{"formula": "Al2CaO4", "sg": "P21, no. 4", "xc": "a hybrid's calculation of manganese's light (HSE06 ΔSCF on r2SCAN+U's structure, scaled to measurement)", "Mn²⁺ emission energy [eV]": 2.134}
{"formula": "CaO8Re2", "sg": "P-3m1, no. 164", "xc": "a hybrid's calculation of manganese's light (HSE06 ΔSCF on r2SCAN+U's structure, scaled to measurement)", "Mn²⁺ emission energy [eV]": 1.823}
{"formula": "AgInS5Zn3", "sg": "P1, no. 1", "xc": "a hybrid's calculation of manganese's light (HSE06 ΔSCF on r2SCAN+U's structure, scaled to measurement)", "Mn²⁺ emission energy [eV]": 1.989}
{"formula": "CdMg2S4Zn", "sg": "I-42m, no. 121", "xc": "a hybrid's calculation of manganese's light (HSE06 ΔSCF on r2SCAN+U's structure, scaled to measurement)", "Mn²⁺ emission energy [eV]": 2.189}
{"formula": "Sr4Mg2WTeO12", "sg": "R-3", "xc": "a hybrid's calculation of manganese's light (HSE06 ΔSCF on r2SCAN+U's structure, scaled to measurement)", "remark": "relaxed in a mixed state, so perhaps too high", "Mn²⁺ emission energy [eV]": 1.56}
{"formula": "GaMg2O6Sb", "sg": "R3, no. 146", "xc": "a hybrid's calculation of manganese's light (HSE06 ΔSCF on r2SCAN+U's structure, scaled to measurement)", "Mn²⁺ emission energy [eV]": 1.887}
{"formula": "MgBe2Se3", "sg": "Cc", "xc": "a hybrid's calculation of manganese's light (HSE06 ΔSCF on r2SCAN+U's structure, scaled to measurement)", "Mn²⁺ emission energy [eV]": 2.072}
{"formula": "diopside (CaMgO6Si2)", "sg": "C2/c, no. 15", "xc": "a hybrid's calculation of manganese's light (HSE06 ΔSCF on r2SCAN+U's structure, scaled to measurement)", "Mn²⁺ emission energy [eV]": 1.79}